First-principles data

Within r²SCAN, cubic ZnIrTaMg (F$\bar{4}$3m, No. 216) is found to have a formation energy per atom of -0.37 eV/atom. CrRh3Ga2 (P-3m1) was studied in r²SCAN, where its magnitude of e²qQ/h at the Ga site equals 2.54 MHz and its highest ν$_{NQR}$(Ga) equals 1.35 MHz. tetragonal AlZnV$_4$ (P4/mmm, No. 123) was studied in r²SCAN, where its V$_{zz}$ at the Zn nucleus equals -3.57 ×10²¹ V/m², its asymmetry parameter η of the Zn EFG tensor equals 0.00, its magnitude of e²qQ/h at the Zn site equals 10.5 MHz, its highest ν$_{NQR}$(Zn) equals 3.16 MHz, its V$_{zz}$ at the Al nucleus equals -1.50 ×10²¹ V/m² and its asymmetry parameter η of the Al EFG tensor equals 0.00. Within r2SCAN+rVV10, monoclinic C$_4$H$_8$CuN$_2$O$_4$ (P2$_1$/c, No. 14) is found to have an average partial charge on nitrogen by Bader partitioning of -1.14 e, an average partial charge on hydrogen by Bader partitioning of 0.26 e, an average partial charge on copper by Bader partitioning of 1.16 e, an average partial charge on carbon by Bader partitioning of 1.01 e and an average partial charge on oxygen by Bader partitioning of -1.25 e. Mg3ZnO4 (P4/mmm) was studied in r²SCAN, where its α$_e$ equals 1.64, its electron polaron binding energy E$_p$ equals 136 meV, its polaronic electron mass equals 0.48 m₀ and its mean LO phonon frequency ω$_{LO}$ equals 81 meV. Within r²SCAN, NbFe4Pt (F-43m) (remark: metallic, and in good metals electrons carry most of the heat) is found to have a ratio of bulk to shear moduli (K/G) of 2.02, a longitudinal wave velocity of 5.56 km s⁻¹, a v$_t$ of 3.04 km s⁻¹, a mean sound velocity v$_m$ of 3.39 km s⁻¹, a Debye temperature of 427 K and a κ$_{min}$ of 1.2 W m-1 K-1. S on O's site next to interstitial F in monoclinic HfO2 (P21/c) was studied in r²SCAN (remark: S_O–F_i(+3) can rearrange into a lower defect; S_O–F_i can rearrange into a lower defect; the host may rearrange around S_O–F_i(+3)), where its E(+3/+2) - E$_{VBM}$ equals 0.61 eV. Within r²SCAN, orthorhombic AuP$_2$ (Cmmm, No. 65) is found to have a computed band gap including spin-orbit coupling of 0.00 eV. A neutral native Se interstitial (Se$_\text{i}$) in monoclinic ZrSnK$_2$Se$_4$ (P2/m, No. 10) (32-atom supercell, elemental reference states) was studied in PET-OMat-S (machine-learned potential), where its defect formation enthalpy ΔH$_f$ equals 0.79 eV. Within r2SCAN with HSE06 band edges, substitutional Mg on the Cu site (MgCu) in trigonal AlGaCu$_2$O$_4$ (P$\bar{3}$m1, No. 164) (at the allowed chemical potentials that minimize its formation energy) is found to have an E$_{form}$ at the VBM (q = +1) of 1.47 eV, an E$_{form}$ at the VBM (q = 0) of 3.92 eV and an E$_{form}$ at the VBM (q = -1) of 7.47 eV. Measurements on unstrained MgSnN2 (alloy, Fm-3m) find a band gap of 2.3 eV. Within DSH, tetragonal magnesium tin nitride (MgSnN$_2$) (I$\bar{4}$2d, No. 122) (-1% uniaxial strain parallel to [100]) is found to have a computed direct band gap of 2.436 eV. americium zirconium oxide (Am6ZrO12) (R-3) was studied in r²SCAN, where its local magnetic moment on Am equals 5.12 Bohr magnetons.